Computed values

* CaRuRhSi2 (I-4m2, tetragonal): r2SCAN, at 300 K with vibrations V(300 K) from r2SCAN with phonon contributions 16.89 Å³ per atom
* FeB-type hafnium monosilicide (Pnma, orthorhombic): r2SCAN, at 300 K with vibrations V(300 K) from r2SCAN with phonon contributions 17.07 Å³ per atom; vs measured: volume = 16.97 Å³/atom (diffraction)